- ScZn2SbO6 (space group R3), +3.6% uniaxial strain along [0001]: r2SCAN+D3(BJ)-ATM theoretical energy gap 3.22 eV
- ZnSn0.625Si0.375P2 (space group #122), disordered solid solution: hybrid DFT (HSE06) theoretical energy gap 1.94 eV
- epsilon-Ti2N: DFT (r2SCAN) theoretical energy gap 0.00 eV
- Cu1 Pd1 Se2 (space group #53): hybrid DFT (HSE06) theoretical energy gap 0.00 eV
- F6 Fr1 Ni1 Zn1 (space group #74): r2SCAN+U theoretical energy gap 1.11 eV
- Zr2N2Po (space group P63/mmc): hybrid DFT (HSE06) theoretical energy gap 0.00 eV
- Ta3Pd2 (space group I4/mmm): DFT (r2SCAN) theoretical energy gap 0.00 eV
- Li6Cu4Be5Sn4SiS20 (space group I-4): r2SCANh theoretical energy gap 2.68 eV
- LiNiO2 (space group P21/c): DFT-PBEsol theoretical energy gap 0.00 eV [measured: LiNiO2 (R-3m): band gap 0.4 eV (powder)]
- Ca4AsP7 (space group Cm): r2SCAN+rVV10 theoretical energy gap 0.00 eV
- InGaN (In content 50%) (space group #186), disordered solid solution: hybrid DFT (HSE06) theoretical energy gap 1.65 eV [measured: In0.5Ga0.5N (alloy, wurtzite, P63mc): band gap 1.75 eV (film, 295 K, optical absorption)]
- Br2 Cl4 Ta2 Zn1 (space group #12): HSE06+D3(BJ) theoretical energy gap 0.00 eV
- Cl6 K1 Sc1 V1 (space group #163): hybrid DFT (HSE06) theoretical energy gap 3.33 eV
- Ag1 B1 Se2 (space group #2), 2D sheet, 2 monolayers: N12-SX theoretical energy gap 2.15 eV
- Pb1 S1 (space group #63), under 6 GPa: hybrid DFT (HSE06) theoretical energy gap 1.38 eV [measured: Pb1 S1 (NaCl type, Fm-3m) at ambient pressure: band gap 0.42 eV (300 K, direct)]
- La1 Nb1 O6 Pb2 (space group #12): vdW-DF-cx theoretical energy gap 1.94 eV
- Al6 Nb2 Ni3 Rh1 (space group #107), under 10 GPa: r2SCAN+rVV10 theoretical energy gap 0.00 eV
- H2 S1 Zr1 (space group #59): hybrid DFT (HSE06) theoretical energy gap 0.00 eV
- At1 Fr2 O6 Rb3 (space group #12): hybrid DFT (HSE06) theoretical energy gap 2.46 eV
- Cl6 Nb1 Tl2 (space group #139): r2SCAN+rVV10 theoretical energy gap 0.29 eV
- Ag1 F6 Ta1 (space group #132): GW (G0W0 from HSE06) theoretical energy gap 7.80 eV
- Ca1 I1 O6 Tl1 (space group #149), at the lattice parameters of BaTlO6I: hybrid DFT (HSE06) theoretical energy gap 2.83 eV
- C9H7As3 (space group #2): HSE06+D3(BJ) theoretical energy gap 1.34 eV
- Mg2AuGaSe4 (space group I-42m), at 4 GPa: MN15 theoretical energy gap 3.54 eV